First-principles data

Task: estimate the PET-OMat-S (machine-learned potential) result for KMgSb [P6$_{3}$/mmc] (remark: without LO-TO splitting).
Answer: top zone-centre optical mode 266 cm⁻¹

Q: What does r2SCAN+D3(BJ) give for Ba$_{2}$GeI$_{6}$ [R$\bar{3}$m] (remark: without LO-TO splitting)?
A: The top zone-centre optical mode is 140 cm⁻¹.

Q: What does r²SCAN give for Ti$_{4}$NbC$_{4}$ [I4/m] (remark: without LO-TO splitting)?
A: The top zone-centre optical mode is 671 cm⁻¹.

Task: estimate the HSE result for ScPd$_{2}$Ag [P4/mmm] (remark: without LO-TO splitting).
Answer: top zone-centre optical mode 206 cm⁻¹

Task: estimate the r2SCAN+U result for A-site-ordered perovskite LaCu$_{3}$Fe$_{4}$O$_{12}$ (remark: without LO-TO splitting).
Answer: top zone-centre optical mode 589 cm⁻¹

Q: What does PET-OMat-S (machine-learned potential) give for V$_{2}$Co$_{3}$Ni [Cmmm] (at 2.5 GPa) (remark: without LO-TO splitting)?
A: The top zone-centre optical mode is 311 cm⁻¹.

Q: What does HSE give for MgAg2SnTe4 [I-4] (remark: without LO-TO splitting)?
A: The top zone-centre optical mode is 245 cm⁻¹.

Task: estimate the r²SCAN result for VPd$_{2}$Al [Fm$\bar{3}$m] (remark: not the ground state; without LO-TO splitting).
Answer: top zone-centre optical mode 260 cm⁻¹

Q: What does GGA-PBEsol give for Mg$_{3}$Cd$_{2}$ZnSe$_{6}$ [P3m1] (remark: without LO-TO splitting)?
A: The top zone-centre optical mode is 313 cm⁻¹.

Q: What does PET-MAD-S 1.6+D3(BJ) (machine-learned potential) give for C$_{4}$Br$_{4}$S$_{3}$ [P$\bar{1}$] (remark: without LO-TO splitting)?
A: The top zone-centre optical mode is 1354 cm⁻¹.

Q: What does r²SCAN give for CeFeGe$_{3}$ [I4mm] (uniaxial strain ε = +1% along [001]) (remark: without LO-TO splitting)?
A: The top zone-centre optical mode is 321 cm⁻¹.

Q: What does r²SCAN give for Ca4Al2Si2O11 [C2] (remark: without LO-TO splitting)?
A: The top zone-centre optical mode is 1083 cm⁻¹.

Q: What does PET-MAD-S 1.6 (machine-learned potential) give for VNbWC$_{3}$ [I4mm] (remark: without LO-TO splitting)?
A: The top zone-centre optical mode is 719 cm⁻¹.

Q: What does Stillinger-Weber (force field) give for Hg2Zn2Se3Te [Cm] (-2.4% biaxial strain in the (001) plane) (remark: without LO-TO splitting)?
A: The top zone-centre optical mode is 313 cm⁻¹.

Q: What does r2SCAN+rVV10 give for Bi$_{10}$Te$_{3}$ [R$\bar{3}$m] (remark: without LO-TO splitting)?
A: The top zone-centre optical mode is 135 cm⁻¹.

Task: estimate the r2SCAN+U result for ZnInTiF$_{6}$ [C2/c] (remark: has imaginary modes; without LO-TO splitting).
Answer: top zone-centre optical mode 540 cm⁻¹

Q: What does r2SCAN+D3(BJ) give for Ta$_{2}$W$_{2}$S$_{7}$Se [P3m1] (remark: without LO-TO splitting)?
A: The top zone-centre optical mode is 424 cm⁻¹.

Q: What does SevenNet-l3i5 (machine-learned potential) give for RbK2OCl [P4/mbm] (remark: without LO-TO splitting)?
A: The top zone-centre optical mode is 288 cm⁻¹.

Q: What does GGA-PBEsol give for LaAgO$_{3}$ [Ama2] (remark: without LO-TO splitting)?
A: The top zone-centre optical mode is 614 cm⁻¹.

Task: estimate the MACE-MPA-0 (machine-learned potential) result for AgMgSbO$_{4}$ [I$\bar{4}$] (remark: without LO-TO splitting).
Answer: top zone-centre optical mode 718 cm⁻¹

Q: What does HSE give for Hf$_{2}$WGa$_{3}$ [R$\bar{3}$m] (lattice parameters set to Hf$_{2}$WAl$_{3}$ values) (remark: without LO-TO splitting)?
A: The top zone-centre optical mode is 313 cm⁻¹.

In experiments on unstrained SnS2 (P-3m1), the highest zone-centre phonon is 339 cm⁻¹ (single crystal, room-temperature far-infrared reflectivity).
Q: What does PET-OMat-S+D3(BJ) (machine-learned potential) give for 4H-SnS$_{2}$ (+1.5% [1$\bar{1}$00]/[11$\bar{2}$0] shear strain) (remark: without LO-TO splitting)?
A: The top zone-centre optical mode is 358 cm⁻¹.

Task: estimate the r²SCAN result for Ba$_{4}$OF$_{6}$ [P6$_{3}$mc] (remark: without LO-TO splitting).
Answer: top zone-centre optical mode 418 cm⁻¹

Task: estimate the Stillinger-Weber (force field) result for CdZn$_{3}$S$_{4}$ [R3m] (at 3 GPa) (remark: without LO-TO splitting).
Answer: top zone-centre optical mode 477 cm⁻¹